BiCo13La6 [No. 140] was studied in r2SCAN, where its d ln μ/d ln V of the magnetic moment μ equals 0.50 and its bulk modulus (K) equals 75.9 GPa.

CdPb2S2Se [No. 5] was studied in SOGGA, where its electron effective mass equals 0.18 mₑ.

ordered In0.5Ga0.25Al0.25Sb [No. 38] (under biaxial strain of +0.5% in the (001) plane) was studied in r2SCAN, where its cell parameter a equals 4.519 Å, its cell length b equals 9.028 Å, its lattice constant c equals 12.64 Å, its density equals 5.237 g/cm³, its average nearest-neighbor distance equals 2.724 Å and its d_min(Sb–first shell) equals 2.689 Å.

Within r²SCAN+rVV10, Se4SnY2 [No. 227] is found to have an elastic constant C11 of 57.8 GPa, an elastic constant C12 of 47.2 GPa and an elastic constant C44 of 5.7 GPa.

Mn5O8 [No. 12] was studied in r²SCAN+U, where its free energy of adsorption ΔG_ads of OH equals 0.73 eV, its η_OER equals 0.59 V, its reaction free energy of the OH* → O* step equals 1.82 eV and its unsigned offset of the step free energy ΔG(OH → O) from 1.6 eV equals 0.22 eV.

Within r2SCAN, AlGe2Ni7 [No. 139] is found to have a reflectance at 450 nm of 51 %, a reflectance at 550 nm of 59 %, a reflectance at 633 nm of 64 % and a reflectance at 650 nm of 65 %.

Within r²SCAN+rVV10, the (210) surface plane of iridium ditelluride (IrTe2) [No. 205] is found to have a surface energy γ of 0.76 J/m2.

AgIn2Sc3(110) [No. 123] (9.5 Å thin film) was studied in LDA (remark: doubtful: it includes the strain energy of another functional's geometry), where its surface energy γ equals 1.38 J/m2.

Ni2SnZr2 [No. 136] was studied in r2SCAN, where its V/N equals 17.0 Å^3/atom. In the lab, Ni2SnZr2 (P4/mbm) shows a volume of 17.05 Å³/atom (diffraction).

Interstitial Si in BaSi(PO4)2 [C2/m] (in the growth that favours it most) was studied in r²SCAN with HSE06 band edges, where its formation energy E_f of the defect with charge +4 for a Fermi level at the top of the valence band equals -5.35 eV, its formation energy E_f of the defect with charge +3 for a Fermi level at the top of the valence band equals -2.07 eV, its formation energy E_f of the defect with charge 0 for a Fermi level at the top of the valence band equals 6.73 eV, its formation energy E_f of the defect with charge -1 for a Fermi level at the top of the valence band equals 12.38 eV and its formation energy E_f of the defect with charge -2 for a Fermi level at the top of the valence band equals 18.08 eV.

ordered Hg0.5Cd0.5Te [No. 33] was studied in a fit to the RPA's screening (on r²SCAN's bands), where its range-separation parameter equals 1.13 Å⁻¹.

CsO3YZn [No. 63] was studied in r2SCAN, where its energy above the hull (EAH) equals 22 meV/atom, its energy of cohesion equals 4.93 eV/atom and its density equals 5.12 g/cm³.

Within HSE06, Hf vacancy in Ba2HfSe2S2 [I4/mmm] (remark: further charges may be stable) is found to have a (+2/0) thermodynamic transition level above the valence band edge of 0.86 eV, a (+2/0) thermodynamic transition level below the conduction band edge of 0.55 eV, a (0/−4) thermodynamic transition level above the valence band edge of 1.31 eV and a (0/−4) thermodynamic transition level below the conduction band edge of 0.09 eV.

Within r2SCAN, GaN4TaZn2 [No. 31] (temp. 600 K) is found to have a κL along a in a single 100 nm grain of 9.1 W/(m K), a lattice thermal conductivity κL of an individual 100 nm crystallite along the b axis of 7.6 W/(m K) and a phonon thermal conductivity in the c direction inside one 100 nm grain of 9.9 W/(m K).

C2Pr2W [No. 136] was studied in r2SCAN, where its nearest-neighbour W–C distance equals 2.07 Å and its nearest-neighbour Pr–C distance equals 2.52 Å.

Within optPBE-vdW, Pt-site Cu (Cu_Pt) (site 1 of 2) in AuBa6PdPt2 [No. 146] (site fraction 1/6) is found to have a density of states within about 0.4 eV of the Fermi energy of 0.628 states/eV per atom.

Ba2CuOP [No. 11] was studied in r2SCAN, where its V/N equals 23.7 Å^3/atom.

C4H14N2O10Te2V2 [P21/c] was studied in r²SCAN+U+rVV10, where its V/N equals 9.6 Å^3/atom. As measured, it has a volume of 9.90 Å³/atom (100 K, diffraction).

Within r²SCAN+rVV10, the GeTe(100) (Fm-3m)/OsSb2(101) (Pnnm) interface is found to have a W_sep of 1.28 J/m2, a shortest interatomic distance across the interface of 2.41 Å and an interface dipole barrier of -0.49 eV.

Within r2SCAN, NiYZn3 [No. 11] is found to have a V/N of 16.7 Å^3/atom.

Within r²SCAN+rVV10, monolayer phosphorene on Mo(111) (remark: the sheet didn't stay whole) is found to have an unrelaxed separation energy per unit area of 5.93 J/m2, a height of the monolayer above the substrate surface of 1.42 Å, a WF of the contact of 4.13 eV and a vacuum level change (sheet-covered minus bare surface) of 0.691 eV.

Within r²SCAN+U, BaMoO6Sb [No. 149] is found to have a K/G of 2.47, a longitudinal sound velocity of 5.12 km/s, a transverse acoustic velocity of 2.63 km/s, a mean sound velocity vm of 2.94 km/s, a Debye temperature (ΘD) of 350 K and a theoretical minimum κL of 0.92 W/(m K).

Within r2SCAN, Al4AuCa2Pd [No. 38] (remark: metallic, and in good metals electrons carry most of the heat) is found to have a K/G of 1.51, a longitudinal sound velocity of 4.84 km/s, a transverse acoustic velocity of 2.87 km/s, a mean sound velocity vm of 3.17 km/s, a Debye temperature (ΘD) of 347 K and a theoretical minimum κL of 0.80 W/(m K).

C16H24MnN6O10S4 [No. 2] was studied in r²SCAN+rVV10, where its density-of-states mass of conduction electrons equals 12 mₑ, its CB effective density of states at 300 K equals 1e+21 per cm³, its spacing of the two lowest conduction bands in the spin channel of the CBM equals 0.00 eV, its opposite-spin CB edge relative to the overall CB minimum equals 0.00 eV, its effective hole mass for density of states calculations equals 14 mₑ and its effective valence band density of states (300 K) equals 1.3e+21 per cm³.